GGA-PBE run on rhombohedral Al4C3, +0.8% uniaxial strain parallel to [0001] finished: computed minimum direct energy gap = 2.017 eV
r²SCAN run on cubic TaC finished: cell volume per atom = 11 A^3/atom [measured: volume 11.04 Å³/atom (diffraction)]
DFT-LDA run on Ta2WRu (space group #123) finished: softest optical mode frequency at q = 0 (negative if unstable) = 101.0 1/cm
PET-MAD-S 1.6 (machine-learned potential) run on Sn5SSe4 (space group #71) (remark: without LO-TO splitting) finished: ω_max(Γ) = 173 1/cm
r²SCAN run on CuCrS2 (space group #160) finished: twist rate of the spin spiral = 0 ° per nm, spin-spiral turn angle between the closest neighbors that turn, measured from collinear alignment = 0.00 deg
LDA run on Si-polar (111) surface of zinc-blende SiC at −3% applied strain with CN grafted on two-thirds of the sites and CH3 on the rest finished: ΔE of the grafting reaction = 0.261 eV per site, ionisation energy = 8.95 eV, electron affinity χ = 7.87 eV
r2SCAN+U run on CaCrF6 (space group R-3) finished: D_calc = 2.99 g/cm³, decomposition energy (negative if stable) = -31 meV/atom
HSE run on Rb2Pt3S4 (space group #69) finished: cell volume per atom = 26 A^3/atom [measured: volume 25.59 Å³/atom (diffraction)]